DFT results

tetragonal Li₂Ti₂Ir₂GaSi [P4̄m2, No. 115] was studied in r²SCAN, where its total spin moment (SOC included) equals 0.00 μB per formula unit.

NiSiO3 [C2/c] was studied in PET-OMat-S (machine-learned potential) (remark: without LO-TO splitting), where its maximum zone-center phonon frequency (no LO-TO splitting) equals 1005 cm⁻¹.

hexagonal ErRh₃B₂ [P6/mmm, No. 191] was studied in r²SCAN, where its volume equals 12.9 Å3/atom. As measured, ErRh3B2 (C2/m) has a volume of 12.85 Å³/atom (diffraction).

tetragonal ScV₂Pt₉ [P4/mmm, No. 123] was studied in r²SCAN, where its density of states at the Fermi energy including spin-orbit interaction equals 0.83 per eV per atom and its cohesion energy calculated with SO coupling equals 5.66 eV per atom.

Mg8PdGa2 [C2/m] was studied in r²SCAN, where its Pd 4d orbital occupancy per atom equals 9.7, its barycentre of the filled part of the Pd 4d band referenced to the Fermi energy equals -3.45 eV, its Ga 4s orbital occupancy per atom equals 1.7, its barycentre of the filled part of the Ga 4s band referenced to the Fermi energy equals -6.44 eV, its Ga 4p orbital occupancy per atom equals 3.9 and its barycentre of the filled part of the Ga 4p band referenced to the Fermi energy equals -2.45 eV.

hexagonal Hf₃MnAl₃Ge₂ [P6̄2m, No. 189] was studied in r²SCAN, where its (ρλ)_max (worst transport axis) equals 32.1 ×10⁻¹⁶ Ω m².

monoclinic Na₃NpSn₂Se₆ [C2/m, No. 12] was studied in r²SCAN+rVV10, where its magnetization M equals 0.00 Bohr magnetons per atom.

tetragonal In₂GeTe [I4̄2d, No. 122] was studied in r²SCAN + spin-orbit coupling (remark: The undoped crystal's own electrons and holes change the coefficient by 10 μV/K or more up to 10¹⁸ per cm³ at 300 K, up to 10¹⁹ at 600 K and up to 10¹⁹ at 900 K, and the second set's often at heavier doping and lower temperature too. Those values, of which some even have their sign reversed, hang on the gap, and on giving electrons and holes the same relaxation time. r2SCAN usually makes a gap too narrow. HSE06 gives these bands a gap of 0.36 eV), where its a-axis Seebeck coefficient αa (undoped, T = 300 K) equals -166 μV/K, its a-axis Seebeck coefficient αa (undoped, T = 600 K) equals -106 μV/K, its a-axis Seebeck coefficient αa (undoped, T = 900 K) equals -87 μV/K, its intrinsic c-axis thermopower at room temperature equals -162 μV/K, its intrinsic c-axis thermopower at 600 K equals -106 μV/K and its intrinsic c-axis thermopower at 900 K equals -85 μV/K.

rhombohedral Bi₂Sn₃Te₂S₄ [R3̄m, No. 166] was studied in r²SCAN+rVV10, where its Bi 6s orbital occupancy per atom equals 2.0, its bismuth 6s band centre (filled states only, valence band top at zero) equals -11.10 eV, its Bi 6p orbital occupancy per atom equals 2.5, its Sn 5s orbital occupancy per atom equals 1.9, its tin 5s band centre (filled states only, valence band top at zero) equals -5.98 eV and its Sn 5p orbital occupancy per atom equals 1.6.

Within r²SCAN, trigonal La₆MnSn₂S₁₄ [P3, No. 143] is found to have an E_above_hull of 0.0 meV/atom, an E_coh per atom of 5.14 eV per atom, a volumetric mass density of 4.65 g/cc and a ΔHf (incl. SOC) of -1.890 eV per atom.

CsUO2(NO3)3 [R-3c] was studied in r²SCAN, where its N 2p orbital occupancy per atom equals 1.8, its nitrogen 2p band centre (filled states only, valence band top at zero) equals -7.21 eV, its O 2p orbital occupancy per atom equals 4.4 and its oxygen 2p band centre (filled states only, valence band top at zero) equals -2.41 eV.

Within GGA-PBEsol, Mn2Ir3Zn [P4/mmm] (remark: not the ground state) is found to have a volumetric mass density of 16.25 g/cc, an average distance from each atom to its closest neighbor of 2.554 Å, an a-axis length of 2.664 Å, a length of lattice vector c of 10.83 Å and a mean bond length between the Mn site and its 12 nearest neighbours of 2.595 Å.

Within r²SCAN + spin-orbit coupling, holes in Er2Si2O7 [C2/m] is found to have a maximum power factor divided by relaxation time at room temperature of 12 ×10¹⁰ W/(m K² s), a maximum power factor divided by relaxation time at 600 K of 23 ×10¹⁰ W/(m K² s) and a maximum power factor divided by relaxation time at 900 K of 25 ×10¹⁰ W/(m K² s).

A (110)-oriented surface of orthorhombic Ta₃MoSi₂ [Fmm2, No. 42] (8.7 Å slab) was studied in r²SCAN+SOC (remark: doubtful: it includes the strain energy of another functional's geometry), where its E_surf equals 2.60 J m⁻².

Within r²SCAN, orthorhombic CaH₄C₄O₆ [C222₁, No. 20] is found to have a C a-axis RMS displacement at 298 K of 0.102 Å, a root-mean-square displacement of carbon atoms along b at 298 K of 0.083 Å, a root-mean-square displacement of carbon along the c axis at 298 K of 0.111 Å, an O a-axis RMS displacement at 298 K of 0.114 Å, a root-mean-square displacement of oxygen atoms along b at 298 K of 0.092 Å and a root-mean-square displacement of oxygen along the c axis at 298 K of 0.154 Å.

orthorhombic Ca₆AgZn₅ [Cmmm, No. 65] was studied in r²SCAN, where its Ag 4d orbital occupancy per atom equals 9.9, its barycentre of the filled part of the Ag 4d band referenced to the Fermi energy equals -4.94 eV, its Zn 3d orbital occupancy per atom equals 10 and its barycentre of the filled part of the Zn 3d band referenced to the Fermi energy equals -7.16 eV.

Within r²SCAN+U, monoclinic CoAuF₅ [C2/c, No. 15] is found to have a modulus of the Co atomic spin moment with SO coupling of 2.60 μ_B.

tetragonal LiAg₂PS₄ [I4̄, No. 82] was studied in r²SCAN, where its E(VB) − E(VB−1) equals 0.58 eV.

Within LDA (VWN), Hg substituting for Zn in Ti2ZnN [P63/mmc] (25% Hg) is found to have an electronic DOS in a window of about ±0.4 eV centered on the Fermi energy of 0.563 states/eV per atom.

Within r²SCAN with HSE06 band edges, interstitial H in LaNbO4 [I41/a] (remark: further charges may be stable) is found to have a (+/−) thermodynamic transition level above the valence band edge of 3.95 eV and a (+/−) thermodynamic transition level below the conduction band edge of 1.82 eV.

orthorhombic LaY₂Pt₄ [Immm, No. 71] was studied in r²SCAN, where its interband part of Im ε(ω) at a photon energy of 3 eV equals 18 and its interband part of Im ε(ω) at a photon energy of 5 eV equals 7.4.

monoclinic Zn₂TiO₄ [C2/m, No. 12] was studied in r²SCAN, where its formation energy from the elements equals -2.30 eV per atom. Measurements on Zn2TiO4 (alloy, Fd-3m) find a formation enthalpy of -1652 kJ/mol (298.15 K, critical compilation of thermochemical measurements).

Within EAM (force field), orthorhombic AuCu₂ [Immm, No. 71] is found to have a volume of 13.7 Å3/atom.

Within r²SCAN, monoclinic K₂Mo₃O₁₀ [C2/c, No. 15] is found to have an average K Bader charge of 0.90 e, an average Mo Bader charge of 2.75 e and an average O Bader charge of -1.01 e.